Simulation summary

trigonal KAgPdF6 (#149) / DFT (r2SCAN) / mean atomic volume: 17.4 Å³/atom
HgCd3In2As2S4 (P1) / HSEsol / mean atomic volume: 25.7 Å³/atom
monoclinic Na3MoF7 (#8) / r2SCAN+U / mean atomic volume: 13.3 Å³/atom
hexagonal ScInSe2 (#194) / DFT (PBEsol) / mean atomic volume: 24.1 Å³/atom
orthorhombic AgGaSn (#69) / BEEF-vdW / mean atomic volume: 23.0 Å³/atom
Sc4GeTe3 (R3m) / r2SCAN+rVV10 / mean atomic volume: 24.2 Å³/atom
tetragonal YFeIrSi2 (#119), -1% biaxial strain in the (001) plane / r2SCAN+rVV10 / mean atomic volume: 15.3 Å³/atom
Cs2PdH4F10 (P21/c) / DFT (r2SCAN) / mean atomic volume: 14.9 Å³/atom
hexagonal Ca2PdGe3 (#191) / DFT (r2SCAN) / mean atomic volume: 21.9 Å³/atom [measured: volume = 21.82 Å³/atom (diffraction)]
monoclinic AmV(PO4)2 (#12) / r2SCAN+U / mean atomic volume: 12.3 Å³/atom
tetragonal La3O4Br (#123) / DFT (PBEsol) / mean atomic volume: 19.4 Å³/atom
tetragonal HfVSn (#139) / DFT (r2SCAN) / mean atomic volume: 19.2 Å³/atom